Simulation summary

[r²SCAN] orthorhombic GdTiO3 (space group Pnma): Curie temperature = 172 K, molecular-field ordering temperature = 249 K, θ_CW = -27 K, magnon bandwidth W = 289 meV, spin-wave stiffness constant D = 60 meV Å², A_exch = 2.4 pJ/m; vs observed: Curie temperature = 32 K (on a bulk sample)